We ran r2SCAN on PtGa5 (I4/mcm) and found that its cell volume per atom is 17.1 A^3/atom.
When germanium disulfide (GeS2) (I-42d) ([001] axis strained uniaxially by +1.5%) is calculated with PBEsol, the cell volume per atom is 23.4 A^3/atom. In the lab, unstrained GeS2 (I-42d) shows a volume of 22.88 Å³/atom (diffraction).
When tristrontium magnesium disilicate (Sr3MgSi2O8) (C2/c) is calculated with r2SCAN, the cell volume per atom is 12.8 A^3/atom. Experimentally, Sr3MgSi2O8 (P21/c) has a volume of 12.78 Å³/atom (diffraction).
When ZrIr2Co (P4/mmm) (-2.4% biaxial strain in the (100) plane) is calculated with HSE06, the cell volume per atom is 14.0 A^3/atom.
When Sn3Zr5 (P63/mcm) is calculated with LDA, the cell volume per atom is 21.6 A^3/atom.
We ran vdW-DF3-opt2 on rock-salt YbS (Fm-3m) and found that its cell volume per atom is 21.0 A^3/atom. When it is measured, the volume is 22.87 Å³/atom (diffraction).
When Al4As3P (Pmm2) is calculated with GFN1-xTB (tight binding), the cell volume per atom is 21.5 A^3/atom.
When BaCdIO6 (P312) is calculated with r2SCAN, the cell volume per atom is 16.6 A^3/atom.
We ran r2SCAN+rVV10 on FeMoTe2 (P3m1) and found that its cell volume per atom is 23.2 A^3/atom.
We ran r2SCAN on Co2CuPtNi2Si6 (Pm) and found that its cell volume per atom is 13.2 A^3/atom.
When Al2SrTe4 (I422) is calculated with PBEsol, the cell volume per atom is 32.0 A^3/atom.
When Ga2BN2P (Imm2) is calculated with N12, the cell volume per atom is 11.3 A^3/atom.
When zinc aluminate (ZnAl2O4) (Cmcm) is calculated with PBEsol, the cell volume per atom is 8.7 A^3/atom. Experiment gives ZnAl2O4 (Fd-3m) a volume of 9.44 Å³/atom (diffraction).
We ran r2SCAN on IrNi8S8 (Fm-3m) and found that its cell volume per atom is 14.6 A^3/atom.
When AsNi2O6Sc (R3) is calculated with r2SCAN+U, the cell volume per atom is 10.1 A^3/atom.
When Se4VY (I41/a) is calculated with PBE0-1/3+SOC, the cell volume per atom is 24.8 A^3/atom.
We ran r2SCAN on SrMg3Sn2 (C2/m) and found that its cell volume per atom is 27.1 A^3/atom.
When GaNb6V (Pm-3) is calculated with r2SCAN, the cell volume per atom is 17.2 A^3/atom.
When GaIn3Sb4Se4 (Cm) is calculated with rVV10, the cell volume per atom is 33.4 A^3/atom.
We ran r2SCAN on AlMg2Pd (P4/mmm) and found that its cell volume per atom is 16.8 A^3/atom.
We ran r2SCAN on Ag2CuF6H (Pmn21) and found that its cell volume per atom is 13.0 A^3/atom.
We ran HSE06 on N5Na3Si3 (Cm) and found that its cell volume per atom is 11.5 A^3/atom.
When LaGeAl3 (I4mm) is calculated with PBEsol, the cell volume per atom is 20.3 A^3/atom.
When yttrium phosphate (YPO4) (Cmcm) is calculated with r2SCAN, the cell volume per atom is 13.4 A^3/atom. In experiments on YPO4 (I41/amd), the volume is 11.90 Å³/atom (diffraction).
We ran PET-OMat-S+D3(BJ) (machine-learned potential) on Al3GaSSeTe2 (Cm) and found that its cell volume per atom is 26.9 A^3/atom.
When Mg2Nb2O7 (C2/m) is calculated with LDA, the cell volume per atom is 13.2 A^3/atom.
We ran PBEsol on PdV4 (Fmmm) and found that its cell volume per atom is 13.3 A^3/atom.
We ran LDA on Ni3Pt5Si4 (C2) and found that its cell volume per atom is 13.9 A^3/atom.
We ran PBEsol on InGaAlN3 (Cm) and found that its cell volume per atom is 12.2 A^3/atom.
We ran r2SCAN+U on CF5FeO3Sr2 (P21/c) and found that its cell volume per atom is 13.4 A^3/atom.
We ran AM05 on bismuth oxyselenide (Bi2O2Se) (I4/mmm) and found that its cell volume per atom is 18.3 A^3/atom. Measurements on it find a volume of 18.49 Å³/atom (diffraction).
We ran PBEsol on MoNb4Ti (F-43m) and found that its cell volume per atom is 17.7 A^3/atom.